First-principles data

| Compound | Symmetry | System | Method | Remark | Highest zone-center phonon [cm⁻¹] | measured |
|---|---|---|---|---|---|---|
| AlBP2 | No. 160 | +2% uniaxial strain along [11-20] | PBEsol | without LO-TO splitting | 706 | - |
| rutile ruthenium dioxide | - | - | PBE | without LO-TO splitting | 671 | highest zone-centre phonon 716 cm⁻¹ (rutile, single crystal, B2g, highest of Raman-active modes only, Raman scattering) |
| Li2SiN2 | No. 122 | - | r2SCAN | without LO-TO splitting | 936 | - |
| MgBe2Cl6 | P21/c | - | r2SCAN+rVV10 | without LO-TO splitting | 698 | - |
| Na2O2 (sodium peroxide) | No. 71 | - | r2SCAN+rVV10 | without LO-TO splitting | 858 | Na2O2 (P-62m): highest zone-centre phonon 794 cm⁻¹ (powder, Raman) |
| TaP (tantalum phosphide) | No. 187 | - | PET-OMAD-S (machine-learned potential) | without LO-TO splitting | 372 | TaP (I41md): highest zone-centre phonon 411 cm⁻¹ (single crystal, Raman at room temperature) |
| fluorite-type LaH2 | Fm-3m | +3% biaxial strain in the (001) plane, other dimensions held | SevenNet-0 (machine-learned potential) | without LO-TO splitting | 705 | - |
| TiNbC2 | No. 123 | - | PBEsol | without LO-TO splitting | 622 | - |
| Ca3BN3 | No. 123 | -2.4% biaxial strain in the (001) plane | SevenNet-l3i5 (machine-learned potential) | without LO-TO splitting | 1735 | - |
| Y2Be3Si6O18 | No. 192 | - | r2SCAN | without LO-TO splitting | 1189 | - |
| Ni3Ge2 | P-6m2 | - | PBEsol | without LO-TO splitting | 346 | - |
| BiGaN2 | No. 115 | - | PET-MAD-S 1.6 (machine-learned potential) | without LO-TO splitting | 535 | - |
| Na3YCl6 (sodium yttrium chloride) | No. 148 | - | r2SCAN+rVV10 | without LO-TO splitting | 267 | - |
| scheelite-type barium molybdate | - | - | r2SCAN | without LO-TO splitting | 907 | highest zone-centre phonon 892 cm⁻¹ (spontaneous Raman) |
| Mg3Sb2 (magnesium antimonide) | No. 164 | at 2 GPa | PBEsol | without LO-TO splitting | 256 | - |
| NiAs-type palladium monotelluride | - | - | PBEsol | without LO-TO splitting | 185 | - |
| 6H-BaGeO3 | P63/mmc | - | r2SCAN | without LO-TO splitting | 713 | - |
| β-tin | No. 141 | +2.4% biaxial strain in the (001) plane | GFN1-xTB (tight binding) | without LO-TO splitting | 188 | unstrained Sn (beta-Sn, body-centred tetragonal, I41/amd): highest zone-centre phonon 125.1 cm⁻¹ (300 K, Raman scattering) |
| Na3VO4 (sodium orthovanadate) | No. 31 | - | r2SCAN+rVV10 | without LO-TO splitting | 848 | - |
| hcp rhenium | No. 194 | - | r2SCAN | without LO-TO splitting | 116 | - |
| HfSiO4 (hafnium silicate) | No. 141 | - | PBEsol | without LO-TO splitting | 1017 | highest zone-centre phonon 1018 cm⁻¹ (Raman spectroscopy) |
| ordered CdSe0.5Te0.5 | No. 160 | - | PET-OMAD-S (machine-learned potential) | without LO-TO splitting | 173 | - |
| InGaN2 | P3m1 | - | PBE | without LO-TO splitting | 622 | - |
| Heusler NbRu2Al | - | at 6 GPa | PBEsol | without LO-TO splitting | 322 | - |